Computed values

1. Rb2Ge3P3 [C2/m, monoclinic]: HSE06 calculated Eg (direct) 2.09 eV, calculated band gap in the presence of spin-orbit coupling 1.94 eV
2. CuInSeS [I212121]: HSE06 calculated Eg (direct) 0.98 eV, calculated band gap in the presence of spin-orbit coupling 0.94 eV; vs measured: CuInSeS (I-42d): band gap 1.25 eV (powder, diffuse reflectance); CuInSeS (alloy, I-42d): band gap 1.2 eV
3. RbLiUCl6 [P-31c, trigonal]: r2SCAN+U calculated Eg (direct) 1.91 eV, calculated band gap in the presence of spin-orbit coupling 1.55 eV
4. KCu3F8 [C2/m, monoclinic]: HSE06 calculated Eg (direct) 2.67 eV
5. Ba2MgS3 [Pnma, orthorhombic]: HSE06 calculated Eg (direct) 3.23 eV, calculated band gap in the presence of spin-orbit coupling 3.21 eV
6. TaO(PO4) [Pnma]: HSE06 calculated Eg (direct) 4.60 eV, calculated band gap in the presence of spin-orbit coupling 4.55 eV, calculated minimum direct band gap with spin-orbit coupling 4.55 eV
7. C8H40N4O16P4 [P21/c, monoclinic]: HSE06 calculated Eg (direct) 7.92 eV, calculated band gap in the presence of spin-orbit coupling 7.81 eV
8. BaCa2O3 [P21/m, monoclinic]: r2SCAN calculated Eg (direct) 3.19 eV